Simulation summary

Calculations on cesium lead triiodide (CsPbI3) (Cmcm, no. 63) with r2SCAN+rVV10 yield an atomic volume of 44.9 Å³/atom. When CsPbI3 (Pnma) is measured, the volume is 47.46 Å³/atom (295 K, diffraction). Calculations on sodium uranium bromide (NaU2Br6) (P-3, no. 147) with r2SCAN+rVV10 yield an atomic volume of 28.0 Å³/atom. Calculations on Pd (Fm-3m) (at 6 GPa) with r²SCAN yield an atomic volume of 14.5 Å³/atom. Experiment gives Pd (Fm-3m) at ambient pressure a volume of 14.71 Å³/atom (diffraction). With r²SCAN, we obtain for LaIr3Zn2 intermetallic (P6/mmm, no. 191) an atomic volume of 17.4 Å³/atom. With r²SCAN, we obtain for LiCaCd intermetallic (Imma, no. 74) an atomic volume of 25.2 Å³/atom. Calculations on CsMo(CO3)2 (R-3, no. 148) with r²SCAN yield an atomic volume of 14.8 Å³/atom. With r²SCAN, we obtain for KHf4CN4 (R-3m, no. 166) an atomic volume of 13.1 Å³/atom. With PET-OMAD-S (machine-learned potential), we obtain for zinc telluride (ZnTe) (F-43m, no. 216) (at 1.5 GPa) an atomic volume of 27.2 Å³/atom. When ZnTe (F-43m) at ambient pressure is measured, the volume is 28.22 Å³/atom (diffraction). Calculations on rock-salt BaSe (Fm-3m) (at 2 GPa) with TPSS yield an atomic volume of 35.0 Å³/atom. Experimentally, BaSe (Fm-3m) at ambient pressure has a volume of 35.94 Å³/atom (diffraction). Calculations on Ta6SnSb (Pm-3) with PET-OMAD-S (machine-learned potential) yield an atomic volume of 18.0 Å³/atom. Calculations on Fe2Sc3B3O12 (Ia-3d) with r2SCAN+U yield an atomic volume of 8.9 Å³/atom. With GGA-PBEsol, we obtain for ZrNb2CN2 (I4/mmm, no. 139) an atomic volume of 11.2 Å³/atom. With GGA-PBEsol, we obtain for potassium tetrabromoplatinate (K2PtBr4) (P4/mmm, no. 123) (biaxially strained by -2% in the (001) plane) an atomic volume of 32.3 Å³/atom. Calculations on K2AgAsBr6 (Fm-3m) with r2SCAN+rVV10 yield an atomic volume of 31.0 Å³/atom. With r²SCAN, we obtain for copper chromium telluride (CuCrTe2) (Fd-3m, no. 227) an atomic volume of 21.9 Å³/atom. Calculations on B2 RhAl (Pm-3m) (-0.5% uniaxial strain along [111]) with DFT-LDA yield an atomic volume of 12.8 Å³/atom.